DFT results

* monoclinic LaCuSe<sub>2</sub> (P2<sub>1</sub>/c, #14): r2SCAN+rVV10 (remark: without LO-TO splitting) highest Γ-point phonon frequency 233 1/cm
* monoclinic Be<sub>2</sub>Si<sub>2</sub>P<sub>3</sub>Sb (C2, #5): PET-OMat-S (machine-learned potential) (remark: without LO-TO splitting) highest Γ-point phonon frequency 571 1/cm
* SmOBr (P4/nmm): r2SCAN+rVV10 (remark: without LO-TO splitting) highest Γ-point phonon frequency 515 1/cm
* Fe3Pt12Cu (P4/mmm): DFT-PBEsol (remark: not the ground state; without LO-TO splitting) highest Γ-point phonon frequency 214 1/cm
* RuGa2 (Fddd), at 3 GPa: DFT-r2SCAN (remark: without LO-TO splitting) highest Γ-point phonon frequency 300 1/cm
* rhombohedral MnPt<sub>3</sub>Se<sub>8</sub> (R-3m, #166): r2SCAN+rVV10 (remark: without LO-TO splitting) highest Γ-point phonon frequency 274 1/cm
* orthorhombic NiGe<sub>2</sub> (Cmce, #64): DFT-r2SCAN (remark: without LO-TO splitting) highest Γ-point phonon frequency 260 1/cm
* rhombohedral Pb<sub>3</sub>MoO<sub>6</sub> (R-3, #148): DFT-HSE06 (remark: without LO-TO splitting) highest Γ-point phonon frequency 751 1/cm
* tetragonal ZnBe<sub>3</sub>O<sub>4</sub> (I-42m, #121): DFT-r2SCAN (remark: without LO-TO splitting) highest Γ-point phonon frequency 798 1/cm
* trigonal LiIrS<sub>2</sub> (P-3m1, #164): DFT-r2SCAN (remark: without LO-TO splitting) highest Γ-point phonon frequency 344 1/cm
* orthorhombic Tl<sub>2</sub>BeF<sub>4</sub> (Pnma, #62): DFT-r2SCAN (remark: without LO-TO splitting) highest Γ-point phonon frequency 835 1/cm
* AgAlO2 (P63/mmc), +0.75% biaxial strain in the (11-20) plane: DFT-PBEsol (remark: without LO-TO splitting) highest Γ-point phonon frequency 771 1/cm; vs expt.: unstrained AgAlO2 (3-layer polytype, R-3m): highest zone-centre phonon = 711 cm⁻¹ (powder, Raman)
* cubic Nb<sub>4</sub>Ti<sub>4</sub>Ru<sub>4</sub>Al<sub>3</sub>Ga (P-43m, #215): PET-OMat-S (machine-learned potential) (remark: without LO-TO splitting) highest Γ-point phonon frequency 327 1/cm
* orthorhombic Ga<sub>2</sub>SeS<sub>2</sub> (Imm2, #44): DFT-r2SCAN (remark: without LO-TO splitting) highest Γ-point phonon frequency 340 1/cm
* monoclinic Mg<sub>4</sub>NF<sub>5</sub> (C2/m, #12): DFT-r2SCAN (remark: without LO-TO splitting) highest Γ-point phonon frequency 635 1/cm
* Tl3NbO4 (Imm2), at 6 GPa: DFT-PBEsol (remark: without LO-TO splitting) highest Γ-point phonon frequency 846 1/cm
* Gd5O4(SeO3)2Br3 (C2/m): DFT-r2SCAN (remark: without LO-TO splitting) highest Γ-point phonon frequency 883 1/cm
* HgCd3S2Te2 (P3m1): DFT-r2SCAN (remark: without LO-TO splitting) highest Γ-point phonon frequency 274 1/cm
* triclinic TaV<sub>2</sub>O<sub>6</sub> (P1, #1): r2SCAN+U (remark: without LO-TO splitting) highest Γ-point phonon frequency 828 1/cm
* cubic HfRu<sub>3</sub>B (Pm-3m, #221): DFT-HSE06 (remark: without LO-TO splitting) highest Γ-point phonon frequency 656 1/cm
* tetragonal Ti<sub>2</sub>VAu (P4<sub>2</sub>/mmc, #131): DFT-HSE06 (remark: without LO-TO splitting) highest Γ-point phonon frequency 372 1/cm
* trigonal TaTiSi<sub>2</sub>C<sub>4</sub> (P3m1, #156): HSEsol (remark: without LO-TO splitting) highest Γ-point phonon frequency 859 1/cm
* orthorhombic Mg<sub>3</sub>FeSi<sub>2</sub>O<sub>8</sub> (Pmc2<sub>1</sub>, #26): r2SCAN+U (remark: without LO-TO splitting) highest Γ-point phonon frequency 985 1/cm
* orthorhombic La<sub>2</sub>ZrO<sub>5</sub> (Pnma, #62): DFT-r2SCAN (remark: without LO-TO splitting) highest Γ-point phonon frequency 657 1/cm
* tetragonal Ca<sub>7</sub>As<sub>3</sub>O<sub>2</sub> (I4/mmm, #139): HISS (remark: without LO-TO splitting) highest Γ-point phonon frequency 401 1/cm
* monoclinic Na<sub>2</sub>TeO<sub>3</sub> (P2<sub>1</sub>/c, #14): DFT-r2SCAN (remark: without LO-TO splitting) highest Γ-point phonon frequency 732 1/cm
* tetragonal VAu (P4/nmm, #129): DFT-PBEsol (remark: without LO-TO splitting) highest Γ-point phonon frequency 221 1/cm
* orthorhombic Ba<sub>2</sub>Pd<sub>2</sub>SiGe<sub>5</sub> (Amm2, #38), applied [010]–[100] shear of +1.2%: DFT-PBEsol (remark: without LO-TO splitting) highest Γ-point phonon frequency 286 1/cm
* orthorhombic Ca<sub>3</sub>As<sub>4</sub> (Fdd2, #43): r2SCAN+rVV10 (remark: without LO-TO splitting) highest Γ-point phonon frequency 249 1/cm
* tetragonal BeZnGe<sub>2</sub>As<sub>4</sub> (I-4, #82), +1% strain along the [110] axis, no transverse cell relaxation: DFT-r2SCAN (remark: without LO-TO splitting) highest Γ-point phonon frequency 499 1/cm
* orthorhombic Y<sub>3</sub>O<sub>2</sub>F<sub>5</sub> (Pnma, #62): DFT-r2SCAN (remark: without LO-TO splitting) highest Γ-point phonon frequency 593 1/cm
* rhombohedral Sc<sub>2</sub>Co<sub>3</sub>Ga (R-3m, #166), uniaxial strain ε = +1% along [1-100]: DFT-HSE06 (remark: without LO-TO splitting) highest Γ-point phonon frequency 364 1/cm